LiO$_{3}$Br [R3m]
functional: HSE06
theoretical minimum direct band gap: 5.343 eV

Ti3Ni2 [P-3m1], on the lattice of Al3Ni2
functional: PBEsol
theoretical energy gap: 0.00 eV

TiSSe [P3m1], two-dimensional structure, 3L
functional: LDA
cleavage energy: 0.31 J/m²

KMgAs [P4/nmm]
functional: an independent-particle absorption spectrum (r²SCAN, shifted to HSE06's gap)
remark: by direct transitions alone, 0.08 eV above the indirect gap
photon energy at α = 1 × 10⁴ cm⁻¹: 2.03 eV

Y2C [R-3m], +3% biaxial strain in the (0001) plane
functional: PBEsol
(0001) out-of-plane strain: -1.275 %

Pt$_{2}$SBr$_{2}$ [I-4m2]
functional: HSE06+D3
energy above the convex hull of competing phases: -11 meV/atom

lithium carbodiimide [I4/mmm], uniaxially strained by +2% along [001]
functional: PBE
electron band mass: 0.74 m_0

manganese dioxide [C2/m]
functional: PBE
calculated density: 5.08 g/cm^3
energy above the convex hull of competing phases: 15 meV/atom
atomisation energy per atom: 5.05 eV atom⁻¹
observed: MnO2 (phase not stated): density 4.83 g/cm³ (293 K); MnO2 (tetragonal, P42/mnm): cohesive energy 4.4716 eV per atom (0 K)

PtNiSi$_{4}$ [R-3m], cell parameters taken from CoNiSi$_{4}$
functional: LAK
theoretical energy gap: 0.00 eV

Ru$_{5}$Rh [R32]
functional: PBEsol
atomic volume: 13.3 Å3/atom

Ac$_{3}$Ir$_{7}$B$_{2}$ [R-3m]
functional: r2SCAN
magnetic moment per atom: 0.00 μ_B/atom

B2 thorium monotelluride
functional: PBEsol
300 K resistivity of 8-nm-wide square nanowires calculated with spin-orbit interaction: 18.3 μΩ cm

CrMoCl4F2 [P4/m]
functional: r²SCAN with spin-orbit coupling in second variation
MCA constant K at the r²SCAN level: -0.33 MJ/m³
E$_{MAE}$/magnetic atom (r2SCAN): -0.183 meV
r2SCAN m$_{orb}$ at the site with the largest local moment: -0.024 μB

LaCuSe$_{2}$ [R-3m]
functional: PBEsol
lowest optical phonon frequency at Γ (imaginary shown as negative): 50.46 1/cm

Cu$_{6}$W$_{5}$S$_{10}$I$_{6}$ [P1], gap: HSE06, wavelength: 589, thickness: 500
functional: an independent-particle absorption spectrum (r²SCAN+rVV10, shifted to HSE06's gap)
theoretical absorption onset offset E$_{onset}$ − E$_{g}$: 0.90 eV
n at 589 nm: 3.03
birefringence at 589 nm: 0.423

B$_{2}$NP [P3m1], +1.5% (0001) biaxial strain, out-of-plane dimension fixed
functional: r2SCAN
remark: doubtful
electron band mass: 0.47 m_0

Na$_{3}$Fe$_{5}$O$_{9}$ [P1]
functional: r²SCAN+U
atomic volume: 13.9 Å3/atom
observed: Na3Fe5O9 (C2/c): volume 12.59 Å³/atom (diffraction)

Sr$_{2}$HfTe$_{4}$ [Pbam]
functional: r²SCAN+rVV10
calculated density: 5.91 g/cm^3
energy above the convex hull of competing phases: 87 meV/atom
atomisation energy per atom: 4.43 eV atom⁻¹

zirconium [Pm-3n]
functional: PBE
magnetic moment per atom: 0.00 μ_B/atom

WNiSi [Cmcm], no spin
functional: r2SCAN
heat of formation: -0.42 eV atom⁻¹

RbTlCl [Cmcm]
functional: r²SCAN+rVV10
photon-energy span of the optically clear window above the lowest-lying plasmon mode: 0.13 eV
spectral width of the hyperbolic region: 2.81 eV
CIELAB chroma C*$_{ab}$: 5
CIELAB L*: 76
a* value: -4
b*: 3

cubic boron arsenide [F-43m], +1.6% (111) biaxial strain
functional: PBE0
theoretical energy gap: 2.46 eV
observed: unstrained BAs (zincblende, F-43m): band gap 1.83 eV (single crystal, UV-Vis transmission)

ordered Cs$_{0.5}$K$_{0.5}$Cl [P2$_{1}$/m], neutral Cs$_{\mathrm{K}}$ defect, 32-atom supercell, referenced to the pure elements
functional: PBE+D3(BJ)
remark: doubtful: it includes the strain energy of another functional's geometry
E$_{f}$: 0.47 eV

LiLuPd2 [P4/mmm]
functional: r2SCAN
magnetic moment per atom: 0.00 μ_B/atom

HgHfF$_{6}$ [R-3]
functional: HSE06
theoretical energy gap: 5.66 eV

Li$_{4}$Ca$_{3}$Si$_{2}$N$_{6}$ [P-1]
functional: a fit to the RPA's screening (on r²SCAN's bands)
inverse range of the dielectric screening: 1.37 Å⁻¹

Na3GdBr6 [P21/c]
functional: r²SCAN+rVV10
remark: the magnetic order is undecided
magnetic moment per atom: 0.70 μ_B/atom

HfTi$_{2}$C$_{3}$ [P-3m1]
functional: PBEsol
remark: without LO-TO splitting
highest phonon wavenumber at q = 0 (without LO–TO splitting): 692 1/cm

Ba$_{2}$BiScO$_{6}$ [Fm-3m]
functional: r2SCAN
atomic volume: 14.7 Å3/atom

Li$_{3}$OF [R-3m]
functional: r2SCAN
magnetic moment per atom: 0.00 μ_B/atom

MnCoIrGe [F-43m], double counting: fixed, kelvin: 600
functional: PBEsol+DMFT at 600 K with a fixed double counting
magnetic-ion character at the poorer band edge in DMFT, set to 0 if gapless or if a wide band determines the gap: 0.0 %

CaPdGa [Pnma]
functional: r2SCAN
magnetic moment per atom: 0.00 μ_B/atom